Calculated properties

Within LDA, Sr₂ScNbO₆ [#87] is found to have a calculated direct gap Eg,dir of 3.011 eV.

In experiments on SrCd2P2 (P-3m1), the band gap is 1.29 eV (a direct gap, at 298 K, by photoluminescence, on a powder). Within GLLB-SC, SrCd2P2 [P-3m1] is found to have a calculated direct gap Eg,dir of 1.750 eV.

In experiments on unstrained GaAs (sphalerite, F-43m), the band gap is 1.43 eV (at Γ). Within WC, zinc-blende gallium monoarsenide [#216] (ε_biax = -4.5% in the (111) plane) is found to have a calculated direct gap Eg,dir of 0.435 eV.

zinc-blende BeS [F-43m] (+0.8% uniaxial strain along [111]) was studied in HSE06, where its calculated direct gap Eg,dir equals 6.804 eV.

Experiment gives MgO (Fm-3m) a band gap of 7.8 eV. MgO (magnesium monoxide) [#225] was studied in WC, where its calculated direct gap Eg,dir equals 4.628 eV.

BePb₃S₃Se [#160] was studied in HSE06, where its calculated direct gap Eg,dir equals 1.711 eV.

Within PBE, Sc2GaAlO6 [P-6m2] (+0.8% uniaxial strain along [0001]) is found to have a calculated direct gap Eg,dir of 3.404 eV.

As measured, GaP0.5As0.5 (alloy, F-43m) has a smallest direct gap of 2.04 eV (polycrystal, 1e+17 carriers per cm³, 300 K, electroreflectance). Within HSE06@PBE, Ga2PAs [P-4m2] (on the lattice of Al2PAs) is found to have a calculated direct gap Eg,dir of 1.831 eV.